Computed values

- Li11Nb12O36 (space group P1, no. 1): r2SCAN volume 10.8 Å³/atom
- ScTiAu4 (space group P4/mmm, no. 123): r2SCAN volume 17.6 Å³/atom
- La4Co3NiO10 (space group P-1, no. 2): r2SCAN volume 12.8 Å³/atom
- W31Cd (space group Fm-3m, no. 225): LDA volume 15.5 Å³/atom
- Pd2SeS (space group P42/mcm), no spin: r2SCAN+rVV10 volume 20.0 Å³/atom
- La2RuGe (space group Amm2, no. 38): PET-OMat-S (machine-learned potential) volume 25.6 Å³/atom
- MgGaBO4 (space group Imma): r2SCAN volume 8.3 Å³/atom
- RhSiSe3Cl (space group P3m1, no. 156): r2SCAN+rVV10 volume 21.3 Å³/atom
- Pb2SnS3 (space group Immm, no. 71), (010) in-plane biaxial strain of +1%: PET-MAD-S 1.6 (machine-learned potential) volume 26.6 Å³/atom
- Cs3NaMoWO8 (space group P3m1, no. 156), (0001) in-plane biaxial strain of +0.5%: PBEsol volume 20.3 Å³/atom
- Ga4Al4Te3SeS4 (space group P3m1, no. 156): rev-vdW-DF2 volume 25.6 Å³/atom
- MnCo3H4 (space group Pm-3m, no. 221): r2SCAN volume 6.5 Å³/atom
- simple cubic Bi (space group Pm-3m): r2SCAN+rVV10 volume 33.8 Å³/atom [experiment: Bi (R-3m): volume 35.39 Å³/atom (diffraction)]
- Cu2GeO2 (space group C2/c, no. 15): r2SCAN volume 12.7 Å³/atom
- TiNi6Ga (space group P4/mmm): r2SCAN volume 11.2 Å³/atom
- ScGaF6 (space group Fm-3m, no. 225): HSE06 volume 14.9 Å³/atom
- CuCo2Sn2 (space group Pmma, no. 51): PBEsol volume 14.9 Å³/atom
- BeCd4Se2Te3 (space group Cm, no. 8): SevenNet-l3i5 (machine-learned potential) volume 30.8 Å³/atom
- CaFe4B4 (space group P4_2/n, no. 86): r2SCAN volume 10.6 Å³/atom
- orthorhombic VIr, -1.5% axial strain in the [100] direction: r2SCAN volume 13.5 Å³/atom [experiment: unstrained VIr (Cmmm): volume 13.67 Å³/atom (diffraction)]
- Y2HfPt2 (space group P4/mbm, no. 127): r2SCAN volume 22.5 Å³/atom
- Sr2CuNiCoFeN4 (space group P-1, no. 2): r2SCAN volume 14.9 Å³/atom
- TaCoGe2 (space group P4/nmm): HSE06 volume 14.4 Å³/atom
- K2Fe(SO4)F3 (space group Pbcn, no. 60): r2SCAN+U volume 15.0 Å³/atom
- Rb2CeU3O12 (space group R-3m, no. 166): r2SCAN volume 19.7 Å³/atom
- MnRuSe2 (space group P-4m2): r2SCAN+rVV10 volume 20.4 Å³/atom
- Mo4FeB3 (space group I4/mcm, no. 140): r2SCAN volume 11.1 Å³/atom
- Rb3PaF8 (space group I4/mmm): r2SCAN volume 19.4 Å³/atom
- ilmenite-type manganese metastannate: HSE06 (remark: not the ground state) volume 12.0 Å³/atom [experiment: volume 12.02 Å³/atom (diffraction)]
- SiGe (space group P-4m2, no. 115), (100) in-plane biaxial strain of +1%: HSE06 volume 21.7 Å³/atom
- ScAg2 (space group I4/mmm, no. 139): optB86b-vdW volume 18.4 Å³/atom
- C14 SrMg2: r2SCAN volume 31.4 Å³/atom [experiment: volume 31.40 Å³/atom (diffraction)]